| Compound | Space group | Case | Functional | Result | expt. |
|---|---|---|---|---|---|
| ordered GaAs0.5Sb0.5 | R3m | - | DFT-r2SCAN | lattice constant a 4.178 Å; lattice constant c 40.93 Å; density 5.412 g/cm³; mean distance to the nearest neighbour 2.519 Å | - |
| ZrNi2P2 | I4/mmm | - | DFT-r2SCAN | lattice constant a 3.692 Å; lattice constant c 9.457 Å; density 6.968 g/cm³; mean distance to the nearest neighbour 2.349 Å | - |
| In5Al2As7 | I-4m2 | Zn substituting for In (site 1 of 3), 1 in 10 | DFT-r2SCAN | lattice constant a 4.178 Å; lattice constant c 42.13 Å; mean distance from the doped site to its 4 nearest neighbours 2.468 Å; change in volume per atom -1.761 % | - |
| Mg2V2O7 (magnesium pyrovanadate) | P-1 | biaxially strained by +1.5% in the (001) plane | DFT-HSE06 | lattice constant a 4.995 Å; lattice constant b 5.508 Å; lattice constant c 10.54 Å; density 3.215 g/cm³; mean distance to the nearest neighbour 1.750 Å; shortest distance from O to its first shell of neighbours 1.618 Å | Mg2V2O7 (triclinic, P-1): a = 4.93, b = 5.42, c = 10.679 Å (powder XRD, on the paper's own axes); unstrained Mg2V2O7 (triclinic, P-1): density = 3.1 g/cm³ (observed density) |
| MgBeMn2Te4 | Cm | uniaxially strained by +4.5% along [010] | DFT-PBEsol | lattice constant a 7.178 Å; lattice constant b 4.473 Å; lattice constant c 14.49 Å; density 4.756 g/cm³; mean distance to the nearest neighbour 2.588 Å; shortest distance from Mg to its first shell of neighbours 2.730 Å | - |
| YVS4 | P-1 | under an applied pressure of 3 GPa | HSE06+D3 | lattice constant a 6.382 Å; lattice constant b 6.450 Å; lattice constant c 6.518 Å; density 3.362 g/cm³; mean distance to the nearest neighbour 2.206 Å; shortest distance from V to its first shell of neighbours 2.071 Å | - |
| Al2Se5 | I4/m | - | DFT-r2SCAN | lattice constant a 7.428 Å; lattice constant c 6.403 Å; density 4.220 g/cm³; mean distance to the nearest neighbour 2.453 Å; shortest distance from Se to its first shell of neighbours 2.416 Å; longest distance from Se to its first shell of neighbours 2.675 Å | - |
| orthorhombic GeS | Pnma | - | vdW-DF-cx | lattice constant a 10.380 Å; lattice constant b 3.669 Å; lattice constant c 4.195 Å | a = 10.481, b = 3.646, c = 4.299 Å (diffraction, on the paper's own axes) |
| CaO (calcium oxide) | P6_3/mmc | fluorine at the oxygen position, 1/16 substitution | DFT-r2SCAN | lattice constant a 4.011 Å; lattice constant c 4.769 Å; mean distance from the doped site to its 5 nearest neighbours 2.440 Å; change in volume per atom 1.482 % | - |
| PrB6 | Pm-3m | - | PBE+D3 | lattice constant a 4.116 Å | a = 4.121 Å (CaB6 type) |
| In2GaAlO6 | P-6m2 | +1.6% biaxial strain in the (0001) plane | DFT-r2SCAN | lattice constant a 3.345 Å; lattice constant c 11.80 Å; density 6.133 g/cm³; mean distance to the nearest neighbour 1.966 Å; shortest distance from In to its first shell of neighbours 2.195 Å; longest distance from In to its first shell of neighbours 2.196 Å | - |
| Hf6PtSn | Pm-3 | copper at the platinum position, 1/4 substitution | DFT-r2SCAN | lattice constant a 5.473 Å; mean distance from the doped site to its 12 nearest neighbours 3.066 Å; change in volume per atom 0.067 % | - |